[r2SCAN+rVV10] KHgSbS3 in C2/c, no. 15, (001) facet, outermost layer K, subsurface Sb: K surface-atom displacement along the outward normal, referenced to the slab center = -0.04 Å
[r2SCAN] CuAuGa in Ama2: abs(CQ) for Ga = 11.6 MHz, highest-frequency Ga NQR line = 5.85 MHz
[r2SCAN+D4] scheelite-type zirconium germanate: B0 = 232 GPa; vs measured: bulk modulus = 238 GPa (high-pressure angle-dispersive powder X-ray diffraction)
[r2SCAN+U] vanadium ferrite in C2/m, no. 12: me* (DOS) = 7.5 m₀, effective density of states for electrons at T = 300 K = 5.1e+20 per cm³, energy offset of the next same-spin conduction band = 0.06 eV, E_CBM(opposite spin) − E_CBM = 0.98 eV, mh = 5.2 m₀, valence-band density-of-states effective mass = 3.1 m₀
[r2SCAN+rVV10] non-crystalline Bi20.9Ta7.7Hf4.8Zn3.3O63.4 (remark: a learned potential made the glass): density ρ = 8.599 g cm⁻³, tensile modulus = 69.231 GPa, mean coordination of the cations = 5.491, mean bond distance = 2.177 Å, per-atom formation energy = -2.152 eV/atom
[r2SCAN] AgCuCdSiSe4 in I-4, no. 82: electric field gradient Vzz at Ag = -0.46 ×10²¹ V/m², EFG asymmetry parameter η at the Ag site = 0.00, electric field gradient Vzz at Cu = -1.70 ×10²¹ V/m², EFG asymmetry parameter η at the Cu site = 0.00, abs(CQ) for Cu = 9.04 MHz, highest-frequency Cu NQR line = 4.52 MHz
[r2SCAN+rVV10 shifted to the HSE06 gap] C24H24BN in I-42m: index of refraction at 589 nm for light polarized perpendicular to the c-axis = 1.83, n (E ∥ c, λ = 589 nm) = 1.74
[HSE06 + spin-orbit coupling] Mg0.375Cd0.0625Zn0.5625O/MgxZn1−xO (x = 0.1875) interface on a (0001) In0.3125Al0.6875N substrate (remark: this method failed a lab check: barrier for holes): band offset VBM(first layer) − VBM(second layer) = -0.170 eV
[r2SCAN] TiMnPtZn in I-4m2: net spin moment = 0.00 μB/atom
[r2SCAN] praseodymium diarsenide in P21/c, no. 14: electron effective mass = 0.40 m₀
[r2SCAN] beta-cadmium orthotellurate: electron effective mass = 0.25 m₀
[r2SCAN+rVV10] Mg(H2SO4)2(HSO4)2 in P21/c: B/G = 1.43, longitudinal wave velocity = 4.37 km/s, shear sound velocity = 2.63 km/s, average acoustic velocity = 2.91 km/s, T_Debye = 394 K, theoretical minimum κL = 1.1 W/(m K)